r2SCAN+rVV10 gives Eu3 In2 P4 (Pnnm) a maximum on-site magnetic moment of 6.80 Bohr magnetons, a magnetisation μ_0M of 1.10 T, a Fermi-level spin polarization magnitude of 71 % and an energy by which FM order is favored over the best competing order of 11 meV per magnetic atom.

HSE06 predicts that K2 Pd1 Se2 (Immm) has a theoretical energy band gap of 1.65 eV.

r2SCAN+U predicts that F6 Ni1 Pd1 Rb2 (I4/mmm) has a theoretical density of 4.85 g/cm3.

optB88-vdW gives Ba1 Mg2 Si2 (I4/mmm) a mean atomic volume of 24.1 Å^3/atom. As measured, it has a volume of 23.98 Å³/atom (diffraction).